Calculated properties

r2SCAN gives KCuF4 (I4/mcm, #140) a density of 3.23 g/cm³, an energy above competing phases of 44 meV/atom and a cohesive energy of 3.53 eV/atom.
PET-OMAD-S (machine-learned potential) predicts that Sn5Ge (F222, #22) (under biaxial strain of -3% in the (001) plane) has an energy relative to the unstrained cell of 12.40 meV/atom and a mean in-plane stress, positive in tension of -2.691 GPa.
PET-MAD-S 1.6 (machine-learned potential) gives TiNb2CN2 (I4/mmm, #139) a lowest optical phonon at the zone centre (negative if imaginary) of 128.6 cm⁻¹.
r2SCAN predicts that BaRh3Pb5 (P6/mmm, #191) has a bulk modulus of 43 GPa.
a learned potential, quasi-harmonic to first order, on a structure that the potential relaxed and DFT didn't predicts that La4Rh3 (I-43d, #220) has a thermal expansion along c at 300 K by a learned potential of 11.1 10⁻⁶/K.
LDA predicts that SrMgF4 (strontium magnesium fluoride) (P4/mmm, #123) has a calculated band gap of 5.52 eV.
r2SCAN+rVV10 gives KBeP (C2/m) a volume of 22.2 Å³/atom.
PBEsol gives marcasite iron ditelluride (Pnnm, #58) a lattice constant a of 5.194 Å, a lattice constant b of 6.188 Å, a lattice constant c of 3.851 Å, a density of 8.345 g/cm³ and a mean distance to the nearest neighbour of 2.525 Å. As measured, it has a = 5.29, b = 6.27, c = 3.86 Å (on the paper's own axes) and a density of 8.094 g/cm³ (300 K).
PBEsol gives LuAuAl (P-62m) a volume of 19.4 Å³/atom.
HSE06 predicts that Lu2CuPS2 (C2/m) has a calculated least direct gap of 1.02 eV.
r2SCAN gives SrRhSi3 (I4mm, #107) a shear modulus of 51 GPa and a Young's modulus of 132 GPa.
PBEsol+D3 gives Cs2AuSbCl6 (Fm-3m, #225) (remark: doubtful: it includes the strain energy of another functional's geometry) a formation energy of -1.34 eV/atom.